Simulation summary

## RbLiNpS3 (Cmcm)
r2SCAN+rVV10 shifted to the HSE06 gap results
n(0): 2.17
clamped-ion dielectric permittivity ε(∞): 4.72
refractive index at a wavelength of 589 nm: 2.28
birefringence in the long-wavelength limit: 0.205
birefringence at 589 nm: 0.253
Abbe number V_d: 12

## α-ErLiO2
r2SCAN shifted to the HSE06 gap results
n(0): 1.83
clamped-ion dielectric permittivity ε(∞): 3.35
refractive index at a wavelength of 589 nm: 1.85
birefringence in the long-wavelength limit: 0.019
birefringence at 589 nm: 0.021
Abbe number V_d: 47

## ZnCr2O9P2 (Pnma)
r2SCAN+U shifted to the HSE06 gap results
n(0): 1.82
clamped-ion dielectric permittivity ε(∞): 3.31
refractive index at a wavelength of 589 nm: 1.85
birefringence in the long-wavelength limit: 0.058
birefringence at 589 nm: 0.061
Abbe number V_d: 39

## RbCs3Br4 (Cmmm)
r2SCAN+rVV10 shifted to the HSE06 gap results
n(0): 1.62
clamped-ion dielectric permittivity ε(∞): 2.61
refractive index at a wavelength of 589 nm: 1.64
birefringence in the long-wavelength limit: 0.000
birefringence at 589 nm: 0.001
Abbe number V_d: 38

## C11H13CuN5O4 (P-1)
r2SCAN+rVV10 shifted to the HSE06 gap results
n(0): 1.72
clamped-ion dielectric permittivity ε(∞): 2.94
refractive index at a wavelength of 589 nm: 1.75
birefringence in the long-wavelength limit: 0.247
birefringence at 589 nm: 0.267
Abbe number V_d: 27

## K2CaC2O6 (R-3m)
r2SCAN shifted to the HSE06 gap results
n(0): 1.58
clamped-ion dielectric permittivity ε(∞): 2.49
refractive index at a wavelength of 589 nm: 1.59
birefringence in the long-wavelength limit: 0.141
birefringence at 589 nm: 0.148
Abbe number V_d: 67
expt.: refractive index = 1.453 (at 589 nm, along c)

## PdTl2LiF6 (I4/mmm)
r2SCAN shifted to the HSE06 gap results
n(0): 1.90
clamped-ion dielectric permittivity ε(∞): 3.60
refractive index at a wavelength of 589 nm: 1.98
birefringence in the long-wavelength limit: 0.049
birefringence at 589 nm: 0.063
energy at which direct absorption first reaches 1 per micrometre: 2.42 eV

## Hg3Rb4F10 (I4/mmm)
r2SCAN shifted to the HSE06 gap results
n(0): 1.58
clamped-ion dielectric permittivity ε(∞): 2.50
refractive index at a wavelength of 589 nm: 1.60
birefringence in the long-wavelength limit: 0.000
birefringence at 589 nm: 0.001
Abbe number V_d: 34